r2SCAN+rVV10 shifted to the HSE06 gap run on Rb3Ca2UTe6 [C2/m] finished: theoretical onset above band gap = 0.05 eV, onset of direct absorption at 10 per μm = 1.76 eV, direct absorption at 589 nm = 8.7 per μm, efficiency of an ideal solar cell 0.5 μm thick by direct absorption = 28.7 %
r2SCAN meta-GGA run on Ta₀.₅V₀.₅B₂ [#191], random mixed crystal finished: energy of formation = -0.71 eV/atom
r2SCAN+rVV10 run on K₂CdSnO₄ [#5] finished: energy of formation = -1.65 eV/atom
r2SCAN+rVV10, corrected for spin-orbit coupling run on WOCl₄ [#79] finished: energy of formation = -1.43 eV/atom; vs experiment: formation enthalpy = -671.1 kJ/mol (tetragonal, 298 K)
r2SCAN meta-GGA run on NbIr₇ [#225] finished: wavelength (dip in reflectance) = 420 nm, reflectance (dip in reflectance) = 65 %
r2SCAN meta-GGA run on β-Si₃N₄ [#176], silicon-phosphorus pair (Si_N–P_Si) (remark: some electrons of P_Si–Si_N(-3) may be the host's own; some electrons of P_Si–Si_N(-4) may be the host's own; P_Si–Si_N(-4) may not be converged; P_Si–Si_N can rearrange into a lower defect; the host may rearrange around P_Si–Si_N(-4)) finished: transition level above valence band (-3/-4) = 4.77 eV
r2SCAN meta-GGA run on Sn₃Ge₆Si [#160] (remark: without LO-TO splitting) finished: top optical phonon = 380 cm-1
HSE06 hybrid DFT run on HfTiCo2Ge4 [P4mm] finished: volume = 14.9 Å³/atom
HSEsol run on Cd₃ZnO₄ [#31] finished: theoretical least direct gap = 1.21 eV, density = 6.63 g/cm³, energy above competing phases = 44 meV/atom; vs experiment: Cd3ZnO4 (alloy, Fm-3m): optical gap = 2.8 eV
r2SCAN+rVV10 with HSE06 band edges run on BiInTe₂ [#160], bismuth vacancy defect, in the growth limit that most favours this defect (remark: further charges may be stable; The perfect crystal gains by a distortion that a defect or a carrier set off in another calculation, so it is probably unstable at 0 K, and these numbers are for the undistorted form) finished: formation energy with Fermi level in mid gap = -0.21 eV
r2SCAN meta-GGA run on VMoGe₄ [#12] finished: elastic constant (C11) = 344 GPa, elastic constant (C12) = 75.1 GPa, elastic constant (C13) = 50.4 GPa, elastic constant (C22) = 255 GPa, elastic constant (C23) = 101 GPa, elastic constant (C33) = 295 GPa
DFT (PBEsol) run on Pt2PdZn4 [I4/mmm] finished: density of states within about 0.4 eV of the Fermi level = 0.284 states/eV per atom
r2SCAN meta-GGA run on Sc₃Ni₈Cu [#160] finished: permittivity at 633 nm (ε1) = -11, permittivity at 633 nm (ε2) = 21
r2SCAN meta-GGA run on YNb3S6 [P63/mcm] finished: isochoric specific heat at 298 K = 0.386 J/(g K)
the Bethe-Salpeter equation (on r2SCAN's bands) run on Dy₄Mg₂ZrGeO₁₂ [#2], gap: G0W0 finished: binding energy of the lowest singlet exciton by the Bethe-Salpeter equation = 1.078 eV, height of the first bright exciton above the lowest singlet = 0.000 meV, separation of the lowest singlet from the first that isn't dark = 0.000 meV, total oscillator strength of the first bright exciton = 0.13 per nm³, best-polarised oscillator strength of the first bright exciton = 0.4 per nm³, height of the lowest singlet exciton above the lowest triplet = 150.9 meV
r2SCAN+DMFT at 600 K with a fixed double counting run on Lu₂Co₂Al [#71], double counting: fixed, kelvin: 600 finished: magnetic ions' share of the states at the poorer edge of the gap by DMFT, taken as 0 if there is no gap or a wide band sets it = 0.00 %
r2SCAN meta-GGA run on KTlBeF₆ [#11] finished: field gradient Vzz (Be) = -0.152 ×10²¹ V/m², field gradient's asymmetry (Be) = 0.89, quadrupole coupling size (Be) = 0.194 MHz, highest NQR line (Be) = 0.109 MHz
HSE06 + spin-orbit coupling run on thortveitite-type Mg2As2O7 [C2/m], holes finished: Seebeck coefficient at 600 K (doping 1e+18 per cm³) = 756 μV/K, Seebeck coefficient at 600 K (doping 1e+19 per cm³) = 558 μV/K, Seebeck coefficient at 600 K (doping 1e+20 per cm³) = 362 μV/K, Seebeck coefficient at 600 K (doping 1e+21 per cm³) = 183 μV/K
HSE06 + spin-orbit coupling run on rhombohedral Sb2Te3 [R-3m], holes finished: Seebeck coefficient at 300 K (doping 1e+19 per cm³) = 158 μV/K, Seebeck coefficient at 300 K (doping 1e+20 per cm³) = 110 μV/K, Seebeck coefficient at 300 K (doping 1e+21 per cm³) = 25 μV/K
r2SCAN meta-GGA run on YIrB₄ [#65] finished: permittivity at 633 nm (ε1) = 8.7, permittivity at 633 nm (ε2) = 7.0
r2SCAN meta-GGA run on BaAu₃P [#63] finished: absorption of a small sphere in water (400 to 700 nm) = 23 μm²/μm³, absorption of a small sphere in water (700 to 1350 nm) = 7.2 μm²/μm³
r2SCAN meta-GGA run on Sr₂AlGe₂ [#12] finished: bulk modulus = 41 GPa
r2SCAN+rVV10 run on Rb₂CuAuBr₆ [#139] finished: mean electron mass = 0.28 m_e
r2SCAN meta-GGA run on Ag₅Zn₄Ga [#123] finished: wavelength (dip in reflectance) = 470 nm, reflectance (dip in reflectance) = 65 %